Q: What does r²SCAN+D4 give for hafnium dichloride (HfCl2) in P6_3/mmc?
A: The V/N is 21.2 Å³/atom.

Q: What does r²SCAN+U give for CeAc2CoO6 in P2_1/c?
A: The V/N is 15.1 Å³/atom.

Task: estimate the rev-vdW-DF2 result for Hf3PtSe8 in P1 (ε_biax = -1% in the (001) plane).
Answer: V/N 23.7 Å³/atom

Q: What does HSE give for KSr16Bi7Sc7IO48 in P-1?
A: The V/N is 13.9 Å³/atom.

Task: estimate the PBEsol+U result for nickel selenate (NiSeO4) in Cmcm (remark: not the ground state).
Answer: V/N 11.5 Å³/atom
Experiment gives it a volume of 11.58 Å³/atom (diffraction).

Q: What does SevenNet-l3i5 (machine-learned potential) give for Li2IrIn in F-43m?
A: The V/N is 15.8 Å³/atom.
Experimentally, Li2IrIn (Fm-3m) has a volume of 17.01 Å³/atom (diffraction).

Task: estimate the PET-OMAD-S (machine-learned potential) result for Au2AgIn2Sn in P-4m2 (ε_biax = -1.5% in the (001) plane).
Answer: V/N 22.5 Å³/atom

Q: What does r²SCAN give for TiNi4Al5 in P4/mmm?
A: The V/N is 12.6 Å³/atom.

Task: estimate the r²SCAN result for BaCu3NbO5 in P-1.
Answer: V/N 13.9 Å³/atom

Task: estimate the r²SCAN result for Cu6TiNbSe8 in P-42m.
Answer: V/N 22.6 Å³/atom

Task: estimate the r²SCAN result for Zr4NiPdGe2Si2 in Cm.
Answer: V/N 16.9 Å³/atom

Task: estimate the r²SCAN+rVV10 result for C20H14Te2 in C2/c.
Answer: V/N 11.0 Å³/atom